Simulation summary

At the r2SCAN level, In$_{3}$O$_{5}$ [P$\bar{1}$, no. 2] shows a largest local moment of 0.59 Bohr magnetons, a magnetic polarization J of 0.00 T and a ferromagnetic stabilization energy relative to the lowest competing magnetic order of -19 meV per magnetic atom.

Experimentally, Mn2O3 (Pbca) has an ordered moment of 4.2 μB (for Mn, 2 K, neutron powder diffraction). According to r2SCAN+U, manganese(III) oxide (Mn$_{2}$O$_{3}$) [C2/c, no. 15] has a largest local moment of 3.29 Bohr magnetons, a magnetic polarization J of 0.00 T and a ferromagnetic stabilization energy relative to the lowest competing magnetic order of -14.7 meV per magnetic atom.